Computed values

## BeCdSn2As4 (space group I-4)
LDA results
remark: doubtful: the gap is so narrow that the bands may be crossed or inverted
theoretical minimum direct band gap: 0.118 eV

## (0001) SrAg2S2 surface (space group P-3m1), 6.9 Å thick film
LDA results
theoretical minimum direct band gap: 0.740 eV

## Pb3SnS4 (space group R-3m), at 6 GPa
PBEsol0+SOC results
remark: doubtful: the k-mesh, or the interpolation on it, may be too coarse
theoretical minimum direct band gap: 0.841 eV

## HfSn2S6 (space group R-3)
r2SCAN+rVV10 results
theoretical minimum direct band gap: 1.348 eV

## 4H-ZnS
PBE0 results
theoretical minimum direct band gap: 4.230 eV
experiment: band gap = 3.85 eV (4H)

## MoCl6 (space group R-3), at 8 GPa
HSE results
theoretical minimum direct band gap: 1.302 eV

## Fe3AlInSi3 (space group P-1)
HSE results
theoretical minimum direct band gap: 1.064 eV

## CaAl2Te2Se2 (space group Pnc2), on the lattice of SrAl2Te2Se2
r²SCAN results
theoretical minimum direct band gap: 2.529 eV

## NiAs-type MgTe (space group P6_3/mmc), uniaxially strained by +1% along [1-100], zero transverse strain
HSE results
theoretical minimum direct band gap: 2.630 eV
hole effective mass (harmonic mean over directions): 0.306 m0
ΔE vs. the undeformed cell: 0.737 meV per atom
uniaxial stress (+ tensile, − compressive): 0.813 GPa
experiment: unstrained MgTe (F-43m): band gap = 3.6 eV

## Rb4AlGa3Si2Ge2 (space group Imm2)
GGA-PBEsol results
remark: doubtful: the gap is so narrow that the bands may be crossed or inverted
theoretical minimum direct band gap: 0.099 eV

## ordered AlAs0.25Sb0.75 (space group I-42m)
LMBJ results
theoretical minimum direct band gap: 1.663 eV

## Ba2SrTe3 (space group P-3m1)
evGW0@r2SCAN results
theoretical minimum direct band gap: 3.610 eV

## SnS (space group P3m1), (0001)-plane biaxial strain: +0.75%
B3LYP results
theoretical minimum direct band gap: 2.245 eV
experiment: unstrained SnS (alpha-SnS, orthorhombic Pnma): smallest direct gap = 1.3 eV (single crystal, 300 K, spectroscopic ellipsometry)

## (11-20) SrPtPoO6 surface (space group P312), 10.8 Å thick film
HISS results
theoretical minimum direct band gap: 1.762 eV

## Mg3P2 (space group C2/m)
mBJ results
theoretical minimum direct band gap: 2.587 eV
experiment: Mg3P2 (Ia-3): band gap = 1.6 eV (approximate value)

## GeSn4S7Se3 (space group P3m1), constrained to the ZrSn4S7Se3 lattice
HSE results
theoretical minimum direct band gap: 1.332 eV

## MgCd2Zn4O7 (space group R3m)
HSE results
theoretical minimum direct band gap: 1.689 eV

## C2N2H5Cl (space group Cmc2_1), nanosheet, 3L
rev-vdW-DF2 results
theoretical minimum direct band gap: 3.111 eV

## Cd5BeS3Te3 (space group Cm), (001)-plane biaxial strain: -3.6%
HSE results
theoretical minimum direct band gap: 1.544 eV

## NaCdPTe4 (space group I-4)
HSE results
theoretical minimum direct band gap: 1.929 eV

## C2N2 (space group Pbca), external pressure of 2 GPa
HSE06+D3 results
theoretical minimum direct band gap: 5.766 eV
hole effective mass (harmonic mean over directions): 2.595 m0

## scheelite-type CaMoO4
optB86b-vdW results
theoretical minimum direct band gap: 3.410 eV
experiment: band gap = 3.79 eV (tetragonal scheelite, powder, UV-vis diffuse reflectance)

## (10-11) ilmenite-type ZnTiO3 surface (space group R-3), 12.5 Å thick film
HISS results
theoretical minimum direct band gap: 5.486 eV
experiment: bulk ZnTiO3 (R-3): band gap = 3.06 eV

## Si2H8NO2P (space group P2_1/c)
HSE06+D3 results
theoretical minimum direct band gap: 4.393 eV

## Pb6CdS7 (space group I4/mmm)
r²SCAN results
theoretical minimum direct band gap: 1.036 eV

## HfTi3Ge2C6 (space group P3m1), constrained to the HfTi3Si2C6 lattice
GLLB-SC results
theoretical minimum direct band gap: 1.824 eV

## CsBiCl6 (space group R-3m)
HSE results
theoretical minimum direct band gap: 1.992 eV

## PtSi2O4 (space group P2_1/c)
evGW@r2SCAN results
theoretical minimum direct band gap: 3.282 eV
median ħω of optical transitions: 9.915 eV

## Mg2GeSiO6 (space group Cc), +2.4% axial strain in the [001] direction
r²SCAN results
theoretical minimum direct band gap: 4.168 eV

## GeSiC2 (space group P-4m2), at 5 GPa
r2SCAN0 results
theoretical minimum direct band gap: 3.606 eV

## AuRhO2 (space group R-3m), under +5.4% shear between [1-100] and [0001]
LDA results
remark: doubtful
theoretical minimum direct band gap: 0.984 eV

## Cu2HgSiSSe3 (space group Cm)
revM11 results
theoretical minimum direct band gap: 5.522 eV